Simulation summary

Within HSE06, orthorhombic ScTeCl (Pmmn) is found to have a calculated energy gap of 1.1 eV.

orthorhombic MnFe5Pd2 (Pmmm) was studied in r²SCAN, where its DOS near EF (about ±0.2 eV) equals 0.615 states/eV per atom, its spin polarization around the Fermi energy equals -55.48 % and its largest local spin magnetic moment μ_spin equals 3.849 μ_B.

Within PET-OMAD-S (machine-learned potential), orthorhombic TaIrSi (Pnma) is found to have a cell volume per atom of 15 Å³ per atom. In experiments on it, the volume is 14.64 Å³/atom (diffraction).

Within r2SCAN+U, triclinic Ba2Cu2VF12 (P-1) is found to have a maximum local spin magnetic moment μ_spin within a sphere of 0.79 μ_B.

triclinic NaSeO4 (P-1) was studied in HSE06, where its calculated energy gap equals 5.2 eV.

a-Nb0.4Ta0.3Ti0.3Ox was studied in r2SCAN+rVV10 (remark: a learned potential made the glass; this method failed its lab check; its conductivities tend to be low), where its 600 K thermal conductivity by the Allen-Feldman (AF) method equals 0.958 W/(m·K).

Within r2SCAN+D3(BJ), monoclinic C4H6N6S3 (C2/c) is found to have a density of 1.748 g/cc, an average nearest-neighbor distance of 1.243 Å, an a-axis length of 13.20 Å, a b lattice parameter of 8.555 Å, a lattice angle β of the conventional cell of 90.07 deg and a mean radius of the first coordination shell around the sulfur site of 1.491 Å.

Within r²SCAN, Ni2ZnGe3 (C2221) is found to have a net magnetization of 0.0 μB/atom.

Within r²SCAN, aluminum arsenide is found to have an ε(0) of 10. When AlAs (F-43m) is measured, the static permittivity is 10.06 (300 K).

tetragonal ScTiAg4 (P4/mmm) was studied in r²SCAN (remark: metallic, and in good metals electrons carry most of the heat), where its Pugh's ductility index (B/G) equals 3.36, its compressional wave velocity equals 4.30 km s⁻¹, its transverse acoustic velocity equals 1.99 km s⁻¹, its Debye sound velocity vD equals 2.24 km s⁻¹, its Debye characteristic temperature equals 256 K and its κ_min equals 0.68 W/(m·K).

trigonal CsNaFe2I8 (P-3) was studied in r2SCAN+U+rVV10 shifted to the HSE06 gap, where its calculated optical absorption onset relative to Eg equals 0.08 eV, its lowest photon energy with direct absorption coefficient α_dir ≥ 10 μm⁻¹ equals 2.54 eV, its coefficient of direct absorption for 589 nm light equals 0.00 per μm and its photovoltaic efficiency limit of a 0.5 μm film from direct optical transitions equals 13.8 %.

Within r2SCAN+rVV10, the (10-10) facet of rhombohedral trifluoramine oxide (R3m) is found to have a surface energy per unit area of 0.1 J m⁻².

Within r²SCAN, hexagonal Y3Rh2AuZn3 (P-62m) is found to have an ωp of 3.55 eV, an rms electron group velocity at EF of 4.72 ×10⁵ m/s, a ρ·λ of 20.5 ×10⁻¹⁶ Ω m², a minimum unscreened plasma frequency of 2.78 eV, a maximum Drude plasma frequency of 4.72 eV and a ρ0λ along the best axis of 11.1 ×10⁻¹⁶ Ω m².

Within PBEsol+D3(BJ), orthorhombic ordered Zn0.75Hg0.25Se (Pmm2) (Pmm2 ordered phase) is found to have a calculated energy gap of 0.5 eV.

Within r2SCAN+rVV10, TlReCl4 (P-1) is found to have a magnitude of the Re spin magnetic moment with spin-orbit coupling of 0.67 μ_B.

Ta(110) on top of cubic ZnS(110) was studied in r2SCAN+rVV10 (remark: this method failed a lab check: work of separation), where its work of separation equals 2.58 J m⁻².